DFT results

Formula; Symmetry; Case; experiment; Functional; Mean atomic volume [A^3/atom]
ScIn2N3; P-3m1; -0.75% biaxial strain in the (0001) plane; -; SevenNet-0 (machine-learned potential); 12.4
Ag3O; P-31m; -; volume 15.16 Å³/atom (diffraction); HSEsol; 14.8
YCuOS; R-3m; -; -; GAM; 16.1
NiCu2; P-3m1; +0.75% uniaxial strain along [11-20]; -; DFT-PBEsol; 11.0
BiAuO(SO4); P2_1/c; -; -; r²SCAN+rVV10; 14.6
C10H15NO3; P2_1; -; -; r²SCAN+rVV10; 7.6
C14H12F2N2O3; P-1; -; -; r²SCAN+rVV10; 9.6
CdPbN2; I-42d; -; -; r²SCAN-L; 17.3
KNaAuSb; Amm2; -; -; r²SCAN+rVV10; 29.4
YI3; R-3c; -; YI3 (R-3): volume 42.23 Å³/atom (293 K, diffraction); DFT-r2SCAN; 42.3
EuCdPb; P6_3mc; -; -; DFT-r2SCAN; 29.0
Ba2US6; P42/nmc; -; volume 25.62 Å³/atom (100 K, diffraction); r²SCAN+rVV10; 25.9
Ca3MgAg3; C2/m; -; -; DFT-r2SCAN; 26.4
SrMgPF; P4/nmm; -; -; rev-vdW-DF2; 19.7
ordered Mg0.8Cd0.2S; I-4m2; -; -; DFT-PBEsol; 23.0
Sr2Ag4In3; Cmce; -; -; DFT-r2SCAN; 24.5
BaSr2V2O8; R3m; -; -; DFT-HSE06; 14.9
CaZr2Ag2; I4/mmm; -; -; PET-OMAD-S (machine-learned potential); 23.2
ErO(OH); P21/m; -; -; DFT-r2SCAN; 10.6
TaNb3S5Te3; P3m1; -; -; rev-vdW-DF2; 21.9
tetragonal Ru2Ge3; -; -; volume 14.76 Å³/atom (diffraction); B3LYP; 15.8
SrIr2Si2; I4/mmm; -; -; DFT-r2SCAN; 17.8
Cs2RbTl3I6; C2/m; -3.6% biaxial strain in the (001) plane; -; PET-OMat-S (machine-learned potential); 49.7
Cs2CaZn2O4; C2/m; -; -; DFT-r2SCAN; 17.5